DFT results

r²SCAN run on Sr2CuAu4Zn3 [P-4m2] finished: unscreened free-electron (Drude) plasma energy = 5.39 eV, minimum unscreened plasma energy over polarizations = 4.24 eV, lowest volume plasmon energy Ep = 8.41 eV, plasmonic quality factor −ε1/ε2 at 633 nm = 0.91, solar absorptance at zero transmittance = 27 %, luminous transmittance T_lum for a 10 nm thin film = 30 %
r²SCAN run on hexagonal Sc6CoSn2 [P-62m] finished: interband ε2 averaged over 800–2500 nm = 25
r²SCAN run on TaCo4Zn [F-43m] finished: total magnetic moment per atom = 0.87 Bohr magnetons per atom
r²SCAN run on tetragonal La2Pd3GeSi4 [P-4m2] finished: worst-axis ρ0λ = 41.4 ×10⁻¹⁶ Ω m²
GGA-PBEsol run on tetragonal Mn2FeGa3 [P4/mmm] finished: mean atomic volume = 12.6 Å³ per atom
r²SCAN run on hexagonal Y3Mg3Pt2Ag [P-62m] finished: worst-axis ρ0λ = 25.0 ×10⁻¹⁶ Ω m²
r2SCAN+rVV10 shifted to the HSE06 gap run on C10H13N5O4 [P21] finished: direct-transition absorption onset at α = 1 × 10⁴ cm⁻¹ = 4.75 eV, theoretical absorption threshold measured from the band-gap energy = 0.02 eV, direct-transition absorption onset at α = 10 × 10⁴ cm⁻¹ = 4.75 eV, absorption coefficient at 589 nm from direct transitions = 0.00 per μm, η_max of an ideal 0.5 μm thick solar cell (direct transitions only) = 0.0 %
r2SCAN+U and HSE06 run on rutile iron difluoride finished: electronic contribution to the dielectric constant = 2.39, ionic dielectric constant ε_ion = 4.25, refractive index = 1.55, birefringence magnitude = 0.006, normal-incidence reflectivity from ε∞ = 0.046, electronic polarizability αe = 2.78 Å³ per formula unit [measured: refractive index = 1.528 (at 589 nm, along c)]
HSE06+SOC run on Al0.4375Ga0.5625N/In0.0625Al0.9375N heterojunction on a (0001) AlN substrate finished: barrier height for electrons going from Al0.4375Ga0.5625N to In0.0625Al0.9375N = 0.431 eV, theoretical band gap of Al0.4375Ga0.5625N = 4.265 eV, theoretical band gap of In0.0625Al0.9375N = 4.974 eV
r²SCAN run on tetragonal PtGaTaO6 [P42nm] (remark: signs depend on the cell's orientation) finished: e15 = 0.04 C m⁻², e31 = -0.02 C m⁻², e33 = -0.49 C m⁻²
r2SCAN+rVV10 run on Ta4Ni3Te16 [C2/m] finished: N(EF) including spin-orbit coupling = 0.22 per eV per atom
r²SCAN run on tetragonal CoNi2InC [P4/mmm] finished: EFG Vzz (C) = -0.50 ×10²¹ V/m², ηQ(C) = 0.00
PET-OMat-S (machine-learned potential) run on rhombohedral Y2SnSe [R-3m] finished: B0 = 59 GPa
r2SCAN with HSE06 band edges run on orthorhombic Mg2(SeO3)F2 [Pnma], antisite F on the O sublattice, 4c (0.16, 0.25, 0.1) finished: donor level (+1/0) above Ev = 2.53 eV, donor level (+1/0) below Ec = 4.28 eV, acceptor level (0/−1) above Ev = 4.28 eV, acceptor level (0/−1) below Ec = 2.52 eV
SCAN+rVV10 run on Sr2PtIn6 [P-3m1], (10-10) surface, 11.2 Å film finished: electron work function = 3.14 eV
rVV10 run on triclinic C9H8BrNO [P-1], at p = 2 GPa finished: mean atomic volume = 9.1 Å³ per atom [measured: C9H8BrNO (P-1) at ambient pressure: volume = 10.67 Å³/atom (298 K, diffraction)]
r²SCAN run on MnIr3 [P63/mmc] finished: Bader volume averaged over Mn sites = 8.9 Å3, Bader volume averaged over Ir sites = 15.5 Å3
r²SCAN run on HfTaCu [P4/nmm] finished: DOS at EF = 0.78 per eV per atom
r²SCAN run on (121)-oriented tetragonal Cu4Ag surface [I4/m] finished: r2SCAN-calculated energy of nondissociative adsorption of H2O = -0.31 eV
r²SCAN run on cubic In4Cu4BiSb3 [P-43m] finished: lowest ω_opt(Γ) (< 0 if imaginary) = 51.55 1/cm
r²SCAN run on CaZnO2 [Pnma] finished: elastic bulk modulus = 106 GPa
r²SCAN run on YScMg [Cmcm] finished: total magnetic moment per atom = 0.37 Bohr magnetons per atom
r²SCAN run on tetragonal Cs2GaH5 [I4mm] finished: E_hull = 51 meV/atom, energy of cohesion = 2.21 eV/atom, crystallographic density Dx = 3.35 g/cm3
r²SCAN run on monoclinic silver pyrotungstate (Ag2W2O7) [C2/m] finished: EFG Vzz (Ag) = -3.68 ×10²¹ V/m², ηQ(Ag) = 0.46, EFG Vzz (W) = 24.3 ×10²¹ V/m², ηQ(W) = 0.47